Measured properties

| formula | cell volume V [Å³], measured |
|---|---|
| LuVO4 (I41/amd, Z = 4, single crystal, 296 K, single-crystal XRD) | 307.3 |
| MnO2 (rutile type (C4), P42/mnm, 6 atoms per cell) | 54.79 |
| BAs (F-43m, 8 atoms per cell) | 109 |
| Rb2U3I4O20 (P-1, Z = 1, diffraction) | 490 |
| CaNb2O4 (Pbcm, Z = 4, diffraction) | 351.3 |
| OsCl4 (Cmmm, Z = 2, experimental cell quoted from Inorg. Chem. 16) | 235 |
| Ag5Zn8 (γ, cI52, I-43m, Z = 4) | 814.8 |
| Cu4Si4Pb4C4ClO28 (I4/m, Z = 2, diffraction) | 1237 |